According to r2SCAN, from the Fermi surface, CaPd2Al3 in P6/mmm has a mean plasma frequency of 5.59 eV.
At the MEAM (force field) level, NiFe in Cmmm shows a volume of 12 Å³ per atom. In the lab, NiFe (P4/mmm) shows a volume of 11.49 Å³/atom (diffraction).
According to r2SCAN meta-GGA, Ba2SrNbO6 in P2_1/c has a theoretical band gap of 0.0 eV.
According to r2SCAN meta-GGA, BaCaMg in P4/nmm has a magnetisation of 0.054 T and a spin polarisation at Fermi level of 1 %.
At the r2SCAN meta-GGA level, Nb3Ru5B2 in P4/mbm shows a resistivity at 300 K of 100 μΩ cm.
At the r2SCAN meta-GGA level, Sc5MgIn2 in Amm2 shows a site moments (Mg) of 0.04 μB.
According to r2SCAN+rVV10, CsCuAs in C2/m has an elastic constant (C44) of 10.8 GPa, an elastic constant (C55) of 8.1 GPa, an elastic constant (C66) of 9.4 GPa, an elastic constant (C15) of -0.9 GPa, an elastic constant (C25) of 2.1 GPa and an elastic constant (C35) of 0.1 GPa.
According to r2SCAN meta-GGA, tetragonal MnFeAs in P4/nmm has a mean on site force constant (Mn) of 87 N/m, a mean on site force constant (Fe) of 126 N/m and a mean on site force constant (As) of 155 N/m.
At the HSE06 hybrid DFT level, S on O's site in amorphous HfSiO4 (mean over sites) (remark: this method missed its lab check; a learned potential made the glass) shows a vertical level above valence band (charge +1 to 0) of 2.99 eV, a vertical level below conduction band (charge +1 to 0) of 2.95 eV, a vertical level above valence band (charge 0 to +1) of 0.06 eV, a vertical level below conduction band (charge 0 to +1) of 5.90 eV, a vertical level above valence band (charge -1 to 0) of 4.04 eV and a vertical level below conduction band (charge -1 to 0) of 1.94 eV.
At the r2SCAN meta-GGA level, Ba3CeRe2N8 in P-3m1 shows an electron mass (in the ab plane) of 26 m_e.
At the r2SCAN meta-GGA level, PtCrRhO6 in P-31c (remark: metallic, and in good metals electrons carry most of the heat) shows a bulk over shear modulus of 2.32, a longitudinal sound speed of 6.79 km/s, a transverse sound speed of 3.55 km/s, a mean sound speed of 3.97 km/s, a Debye temperature of 549 K and a minimum lattice thermal conductivity of 1.7 W/(m K).
According to LAK, LiAgB2S4 in I-4 has an energy of mixing from LiBS2 and AgBS2 in the I-42d structure of 8.085 meV/atom.